Computed values

crystal	space group	case	expt.	theory	remark	result
Fe6Al2C	Fm-3m	-	-	r²SCAN	-	net magnetic moment μ 0.00 Bohr magnetons per atom
ScPaV2O8	I-4	-	-	r²SCAN	-	principal EFG component V<sub>zz</sub> at the Sc site 0.58 ×10²¹ V/m²; EFG asymmetry parameter η at the Sc site 0.00; absolute value of eQV_zz/h at the scandium nucleus 3.10 MHz; highest pure quadrupole resonance frequency of scandium 0.665 MHz
monoclinic Cs<sub>7</sub>RbAs<sub>2</sub>I<sub>2</sub>	Pm, monoclinic	-	-	r²SCAN	-	average volume per atom 58.3 Å^3/atom
orthorhombic Sc(TeO<sub>3</sub>)F	Pnna, orthorhombic	Sb incorporated on the Te sublattice (Sb<sub>Te</sub>)	-	HSE	-	(-/+) thermodynamic transition level above the valence band edge 1.59 eV; (-/+) thermodynamic transition level below the conduction band edge 3.01 eV
trigonal Cu<sub>2</sub>Pt<sub>3</sub>	P-3m1, trigonal	-	-	AM05	-	average volume per atom 14.6 Å^3/atom
NdFe4Sb12	Im-3	-	-	r²SCAN	-	mean Bader basin volume V<sub>Bader</sub> of Nd 21.3 Å³; mean Bader basin volume V<sub>Bader</sub> of Fe 13.4 Å³; mean Bader basin volume V<sub>Bader</sub> of Sb 25.9 Å³
MgCr2O6	Amm2	-	-	r2SCAN+U	-	density of states effective mass for electrons 3.2 m0; electron effective density of states (Nc) at room temperature 1.4e+20 cm^-3; CB1–CB2 separation within the CBM spin channel 0.31 eV; energy distance to the bottom of the conduction band of opposite spin 0.57 eV; m<sub>h</sub> 8.9 m0; valence-band density-of-states effective mass 12 m0
RbNaIn4	P6/mmm	-	-	r²SCAN	-	real permittivity ε′ at 633 nm 6.9; imaginary part of the dielectric function at 633 nm 35
tetragonal CaMgAu<sub>2</sub>	P4/mmm, tetragonal	strained +2.4% in shear between [100] and [001]	-	PET-MAD-S 1.6 (machine-learned potential)	-	lowest zone-center optical phonon frequency (negative if imaginary) 55.69 1/cm
CaAu4In2	I4/mmm	-1% biaxial strain in the (100) plane	-	HSE	-	DOS near E<sub>F</sub> (about ±0.2 eV) 0.254 states/eV per atom
cubic Mg<sub>4</sub>Co<sub>8</sub>Al<sub>3</sub>Si	Pm-3m, cubic	-	-	GGA-PBEsol	doubtful	DOS near E<sub>F</sub> (about ±0.4 eV) 0.813 states/eV per atom
rhombohedral ZnInAsTe	R3m, rhombohedral	-	-	r2SCAN + SOC	The undoped crystal's own electrons and holes change the coefficient by 10 μV/K or more up to 10¹⁸ per cm³ at 600 K and up to 10¹⁹ at 900 K, and the second set's often at heavier doping and lower temperature too. Those values hang on the gap, and on giving electrons and holes the same relaxation time. r2SCAN usually makes a gap too narrow. HSE06 gives these bands a gap of 0.81 eV	intrinsic σ/τ along the a axis at room temperature 7.4e-05 ×10¹⁸ per Ω m s; intrinsic σ/τ along the a axis at 600 K 0.026 ×10¹⁸ per Ω m s; intrinsic σ/τ along the a axis at 900 K 0.23 ×10¹⁸ per Ω m s; σ<sub>cc</sub>/τ at zero doping and T = 300 K 6.2e-05 ×10¹⁸ per Ω m s; σ<sub>cc</sub>/τ at zero doping and T = 600 K 0.021 ×10¹⁸ per Ω m s; σ<sub>cc</sub>/τ at zero doping and T = 900 K 0.18 ×10¹⁸ per Ω m s
orthorhombic NbPt<sub>3</sub>	Pmmn, orthorhombic	-	-	r²SCAN	-	real permittivity ε′ at 633 nm 16; imaginary part of the dielectric function at 633 nm 29
monoclinic TiIn<sub>2</sub>Ge	P2<sub>1</sub>/c, monoclinic	-	-	r²SCAN	-	average volume per atom 21.5 Å^3/atom
Li<sub>2</sub>WO<sub>4</sub>-IV	-	-	-	r²SCAN	-	bulk modulus 79 GPa
orthorhombic Li<sub>4</sub>GeO<sub>4</sub>	Cmcm, orthorhombic	Fe incorporated on the Li sublattice (Fe<sub>Li</sub>), Wyckoff site 8g, x = 0.15, y = 0.27, z = 0.25	-	r2SCAN with HSE06 band edges	-	free-to-bound emission linewidth at room temperature (electron capture in charge state +2) 0.72 eV
monoclinic HgInS	C2/m, monoclinic	-	-	r2SCAN+rVV10	-	principal EFG component V<sub>zz</sub> at the In site -15.4 ×10²¹ V/m²; EFG asymmetry parameter η at the In site 0.56; absolute value of eQV_zz/h at the indium nucleus 288 MHz; highest pure quadrupole resonance frequency of indium 46.8 MHz; principal EFG component V<sub>zz</sub> at the S site -4.18 ×10²¹ V/m²; EFG asymmetry parameter η at the S site 0.03
orthorhombic BaSbO<sub>2</sub>Cl	Cmcm, orthorhombic	F incorporated on the O sublattice (F<sub>O</sub>)	-	r2SCAN with HSE06 band edges	further charges may be stable	ZPL for capture of a valence-band hole (initial charge state -1) 2.58 eV; reorganisation energy λ for hole capture by a centre of charge -1 1.56 eV; PL band maximum ħω_max for radiative capture of a VBM hole in charge state -1 1.02 eV; photoluminescence linewidth at room temperature for recombination of a valence-band hole with the defect in charge state -1 0.70 eV
monoclinic C<sub>4</sub>H<sub>4</sub>O<sub>2</sub>N<sub>2</sub>	P2<sub>1</sub>/c, monoclinic	-	volume = 9.72 Å³/atom (293 K, diffraction)	r2SCAN+rVV10	-	average volume per atom 9.2 Å^3/atom
(0001) trigonal HgReCl<sub>6</sub> surface	P-31c, trigonal	-	-	r2SCAN+rVV10	-	surface ionization potential 6.91 eV
C7H7CaNO6	C2/c	-	-	r2SCAN+rVV10	-	O–H nearest-neighbor distance 0.98 Å; C–H nearest-neighbor distance 1.08 Å; C–O nearest-neighbor distance 1.26 Å; C–N nearest-neighbor distance 1.33 Å; distance between nearest carbon atoms 1.39 Å; Ca–O nearest-neighbor distance 2.31 Å
HfRhCu	Cmcm	-	-	r²SCAN	-	DOS at E<sub>F</sub> 0.62 per eV per atom
CsRbPb2I6	Pmn21	-	-	PET-OMat-S+D3(BJ) (machine-learned potential)	-	Voigt–Reuss–Hill shear modulus 6.82 GPa; E<sub>VRH</sub> 17.66 GPa; Poisson's ratio (Voigt–Reuss–Hill average) 0.295; isotropic aggregate V<sub>P</sub> 2.096 km/s; transverse sound velocity v<sub>t</sub> of the polycrystalline aggregate 1.130 km/s; Θ<sub>D</sub> (elastic) 106.9 K
orthorhombic Ba<sub>2</sub>Pt<sub>3</sub>Ga	Pmm2, orthorhombic	-	-	r²SCAN	-	a-axis length 4.304 Å; lattice constant b 4.612 Å; lattice constant c 7.917 Å
RbAgRhF6	P312	-	-	r²SCAN	-	average volume per atom 18.9 Å^3/atom
amorphous In51Si26Sn23 oxide	-	-	-	r2SCAN+rVV10	a learned potential made the glass; this method failed its lab check; its conductivities tend to be low	Allen–Feldman κ at 600 K 0.727 W/m·K
rhombohedral BiMg<sub>2</sub>AlO<sub>6</sub>	R3, rhombohedral	-	-	r²SCAN	signs depend on the cell's orientation	clamped-ion electro-optic coefficient r<sub>13</sub> 0.11 pm/V; clamped-ion electro-optic coefficient r<sub>22</sub> 1.46 pm/V; clamped-ion electro-optic coefficient r<sub>11</sub> -1.24 pm/V; clamped-ion electro-optic coefficient r<sub>51</sub> 0.11 pm/V; clamped-ion electro-optic coefficient r<sub>33</sub> -1.75 pm/V; clamped-ion electro-optic coefficient r<sub>41</sub> 0.00 pm/V
tetragonal MgPd<sub>7</sub>Se<sub>2</sub>	I4/mmm, tetragonal	-	-	r²SCAN	-	reflectivity at 450 nm 52 %; reflectivity at 550 nm 61 %; reflectivity at 633 nm 61 %; reflectivity at 650 nm 61 %
AgInTe2	R3m	-	-	PET-OMAD-S (machine-learned potential)	-	lowest zone-center optical phonon frequency (negative if imaginary) 23.20 1/cm
Sr4BaS5	I4/mmm	-	-	WC	without LO-TO splitting	highest Γ-point phonon frequency 266 1/cm
tetragonal BaSrCu<sub>2</sub>Se<sub>2</sub>F<sub>2</sub>	P4mm, tetragonal	-	-	r²SCAN	signs depend on the cell's orientation	nonlinear optical coefficient d<sub>31</sub> -5.38 pm/V; nonlinear optical coefficient d<sub>33</sub> -0.10 pm/V
orthorhombic Y<sub>2</sub>CoSi	Amm2, orthorhombic	-	-	r²SCAN	-	Y 4d electron count per atom (filled states) 2.1; barycentre of the filled part of the Y 4d band referenced to the Fermi energy -1.73 eV; Co 3d electron count per atom (filled states) 7.8; barycentre of the filled part of the Co 3d band referenced to the Fermi energy -1.97 eV; Si 3p electron count per atom (filled states) 3.3; barycentre of the filled part of the Si 3p band referenced to the Fermi energy -2.26 eV